formula, space group, case, theory, remark, highest phonon wavenumber at q = 0 (without LO–TO splitting) [cm⁻¹], experiment
WZnRa2O6, Fm-3m, -, HSE06, without LO-TO splitting, 806, -
8H-zinc(II) sulfide, -, "-3.6% (10-10) biaxial strain, out-of-plane dimension fixed", HSE06, without LO-TO splitting, 371, "unstrained ZnS (F-43m): highest zone-centre phonon = 277.5 cm⁻¹ (16 K, Raman scattering)"
BaCaZnBi2, Cmc21, -, PBEsol, without LO-TO splitting, 214, -
AuK5As2, P63/mmc, -, r²SCAN+rVV10, has imaginary modes; without LO-TO splitting, 222, -
Cu2SnS3, Cc, -, r2SCAN, without LO-TO splitting, 354, -
hexagonal gadolinium indate, -, -, PBEsol, without LO-TO splitting, 615, "highest zone-centre phonon = 607 cm⁻¹ (powder, Raman scattering)"
Zn2NbTi, P4/mmm, uniaxially strained by +1% along [100], PBEsol, without LO-TO splitting, 292, -
Cu2Ag3, P4/mmm, -, PET-OMat-S (machine-learned potential), without LO-TO splitting, 211, -